Cf has a first ionisation energy of 606 kJ/mol.

For Ag, the first ionisation energy is 731 kJ/mol.

The first ionisation energy of the Gd atom is 593 kJ/mol.

The measured first ionisation energy of Sc is 633 kJ/mol.

Y has a first ionisation energy of 600 kJ/mol.

The first ionisation energy of Xe is 1170 kJ/mol.

What is the first ionisation energy of Fr? It is 393 kJ/mol.

Ca has a first ionisation energy of 590 kJ/mol.

The first ionisation energy of the Ni atom is 737 kJ/mol.

The first ionisation energy of Ir is 865 kJ/mol.